Computed values

Q: What does GW (G0W0 from r2SCAN) give for ordered MgS0.2Se0.8 (space group I4/mmm, tetragonal) (+1.5% biaxial strain in the (001) plane)?
A: The theoretical direct band gap is 3.386 eV.

Q: What does SG4 give for a (100)-oriented HgZn2S2Te surface (space group Imm2, orthorhombic) (8.0 Å film)?
A: The theoretical direct band gap is 1.532 eV.

Q: What does HISS give for CeH2P2O6 (space group P-3m1, trigonal)?
A: The theoretical direct band gap is 4.027 eV.

Task: estimate the r2SCANh result for CaSnN2 (space group P4/nmm, tetragonal) (on the lattice of CaZrN2).
Answer: theoretical direct band gap 2.192 eV and median optical transition energy 6.778 eV
In the lab, unstrained CaSnN2 (R-3m) shows a band gap of 2.3 eV (UV-vis diffuse reflectance).

Q: What does LC-ωPBE give for Ga3Al2P4Sb (space group R3m, rhombohedral)?
A: The theoretical direct band gap is 5.385 eV.

Q: What does DFT-PBEsol give for CaPdO3 (space group P6322, hexagonal)?
A: The theoretical direct band gap is 1.804 eV.

Task: estimate the LC-ωPBE result for NaO (space group P63/mmc).
Answer: theoretical direct band gap 9.717 eV

Q: What does DFT-PBEsol give for Cd2Zn3S3Se2 (space group R3m, rhombohedral)?
A: The theoretical direct band gap is 0.645 eV.